Computed values

trigonal Mg2V4CN (P-3m1, trigonal) by mBEEF → volume per atom 13 Å3/atom
rhombohedral ZnAlSbTe (R3m, rhombohedral) by DFT-r2SCAN → volume per atom 29 Å3/atom
cubic InNbCu4 (F-43m, cubic) by vdW-DF-cx (remark: doubtful) → volume per atom 14 Å3/atom
monoclinic lanthanum niobate, under uniaxial strain of +1.6% in the [001] direction by SevenNet-0 (machine-learned potential) → volume per atom 15 Å3/atom; vs measured: unstrained LaNbO4 (C2/c): volume 13.95 Å³/atom (diffraction)
tetragonal Mn3Co (P4/mmm, tetragonal) by DFT-r2SCAN → volume per atom 13 Å3/atom
cubic ScMg2Ag (F-43m, cubic) by DFT-r2SCAN → volume per atom 20 Å3/atom
orthorhombic Be2GaO2(BO3) (Imma, orthorhombic) by DFT-r2SCAN → volume per atom 8 Å3/atom
monoclinic MnNbSe5 (P2_1/m, monoclinic) by r2SCAN+rVV10 → volume per atom 22 Å3/atom
ZrPt5Au2 (Fmmm) by DFT-r2SCAN → volume per atom 16 Å3/atom
orthorhombic ScInN2 (Pmmn, orthorhombic), under uniaxial strain of -3% in the [001] direction by OFR2 → volume per atom 12 Å3/atom
B4P2AsSb (Pmm2) by GFN1-xTB (tight binding) → volume per atom 13 Å3/atom
rhombohedral CaSc2Au4Al (R-3m, rhombohedral) by DFT-r2SCAN → volume per atom 20 Å3/atom
orthorhombic Ca2MnTe3 (Cmcm, orthorhombic) by r2SCAN+rVV10 → volume per atom 31 Å3/atom
Cd(NH3)2B6O10N2H6 (Fdd2) by r2SCAN+rVV10 → volume per atom 8 Å3/atom
Hg2AsF3 (P-1) by r2SCAN+rVV10 → volume per atom 20 Å3/atom
monoclinic BaSrPtI (P2_1/m, monoclinic) by DFT-HSE06 → volume per atom 36 Å3/atom
monoclinic NaAgGe2H6 (Pm, monoclinic) by DFT-r2SCAN → volume per atom 14 Å3/atom
orthorhombic KPaSe4 (Cmme, orthorhombic) by r2SCAN+rVV10 → volume per atom 28 Å3/atom
orthorhombic SrCa2Mg (Cmcm, orthorhombic) by DFT-r2SCAN → volume per atom 41 Å3/atom
monoclinic Sr2Ca3Ga2 (C2/m, monoclinic) by DFT-r2SCAN → volume per atom 36 Å3/atom
antifluorite sodium selenide (Fm-3m, cubic) by rVV10 → volume per atom 26 Å3/atom; vs measured: volume 26.31 Å³/atom (diffraction)
rhombohedral NbZr3SnO10 (R3m, rhombohedral) by DFT-r2SCAN → volume per atom 11 Å3/atom
cubic ZnCd3S4 (P-43m, cubic) by Stillinger-Weber (force field) → volume per atom 24 Å3/atom
orthorhombic YAu3 (Pmmn, orthorhombic) by r2SCAN+rVV10 → volume per atom 19 Å3/atom
Mg4VO5 (I4/m) by DFT-r2SCAN (remark: not the ground state) → volume per atom 9 Å3/atom
monoclinic RbZn2Br5 (C2, monoclinic) by WC → volume per atom 31 Å3/atom
monoclinic Pd2P3S (C2/c, monoclinic) by r2SCAN+rVV10 → volume per atom 17 Å3/atom
rhombohedral PdCu3 (R-3m, rhombohedral) by DFT-HSE06 → volume per atom 13 Å3/atom; vs measured: PdCu3 (P4/mmm): volume 12.50 Å³/atom (diffraction)
orthorhombic KCu2NbS4 (Ama2, orthorhombic) by DFT-r2SCAN → volume per atom 24 Å3/atom
orthorhombic Na2BeBr4 (Pnma, orthorhombic) by r2SCAN+rVV10 → volume per atom 27 Å3/atom
Cu2HgSiSe4 (I-42m) by DFT-HSE06 → volume per atom 23 Å3/atom
orthorhombic Sc7Zr (Pmm2, orthorhombic) by DFT-r2SCAN → volume per atom 25 Å3/atom